Calculated properties

According to r2SCAN, CrNiRuAl (F-43m) has a d ln M/d ln V of 0.71 and a bulk modulus of elasticity of 205 GPa.
At the r2SCAN level, Ba2ZnF7 (C2/c) shows a N(E_F) of 0.66 per eV per atom.
At the HSE06 level, Ba3CaBiTe2Br (Immm) shows a mean separation ⟨d⟩ between calcium and its 6 closest neighbors of 3.387 angstrom.
According to LDA, La4Se3O (Pm-3m) has a speed of sound (shear waves, polycrystal) of 2.553 km/s and a Θ_D (elastic) of 291.5 K.
According to a Pourbaix diagram (r²SCAN, with tabulated energies of ions and oxides), 15R-SiC (R3m) (pH: 7) has a Pourbaix decomposition energy at pH 7 and 1.23 V of 6.40 eV/atom, a fraction of non-O, non-H atoms dissolved or released as gas at pH 7 and 1.23 V of 100 % and a Pilling–Bedworth ratio for the O-containing solids formed at pH 7 and 1.23 V of 0.0.
According to r2SCAN, Zn2Ga3Al (P21/m) has a heat of formation of 0.1 eV/atom.
According to r2SCAN, NdYbS3 (Cmcm) has a D(E_F) with spin-orbit interaction of 0.24 per eV per atom.
At the HISS level, Lu2AsBi (R-3m) shows a lowest zone-center optical phonon frequency (negative if imaginary) of 84.83 cm^-1.
According to r2SCAN, Mg2Ni2RhZn5 (P4/mbm) has a computed band gap of 0.0 eV.
According to r2SCAN, Ti2Co4Ga3 (P-3m1) has an unscreened intraband plasma energy of 2.45 eV, a minimum principal-axis bare plasma energy ħω_p,min of 2.28 eV, an energy of the lowest-lying plasmon of 15.89 eV, an opaque-surface solar absorptance α_sol of 48 %, a light transmittance τ_v of a 10 nm layer of 16 % and a hyperbolic bandwidth of 0.00 eV.
At the r2SCAN level, BaRh2 (Fd-3m) shows a magnetic moment per atom of 0.2 μ_B/atom.
According to r2SCAN, Au2MnAl (Fm-3m) has an Au 5d PDOS per atom integrated over occupied states of 9.6, a DOS-weighted average of E − E_F over occupied Au 5d states of -5.53 eV, a Mn 3d PDOS per atom integrated over occupied states of 5.5, a DOS-weighted average of E − E_F over occupied Mn 3d states of -3.42 eV, an Al 3p PDOS per atom integrated over occupied states of 2.8 and a DOS-weighted average of E − E_F over occupied Al 3p states of -4.20 eV.
According to r²SCAN+rVV10 with HSE06 band edges, 1L α-In2Se3 (octahedral In down) contacted by Nb(100) (remark: the sheet didn't stay whole; this method failed a lab check: a barrier's change between two contacts, against spectra) has an n-type SBH of 0.131 eV and a p-type SBH of 1.407 eV.
According to r2SCAN, Mn2CuGe (P4/mmm) has a shortest Mn–Cu bond length of 2.66 angstrom and a shortest Mn–Ge bond length of 2.66 angstrom.
According to HSE06, C14H13NO2 (P-1) has a computed band gap of 3.0 eV.
According to r²SCAN+rVV10, BaSn2Bi (Cmcm) has a C44 of 5.6 GPa, a C55 of 26.6 GPa and a C66 of 5.0 GPa.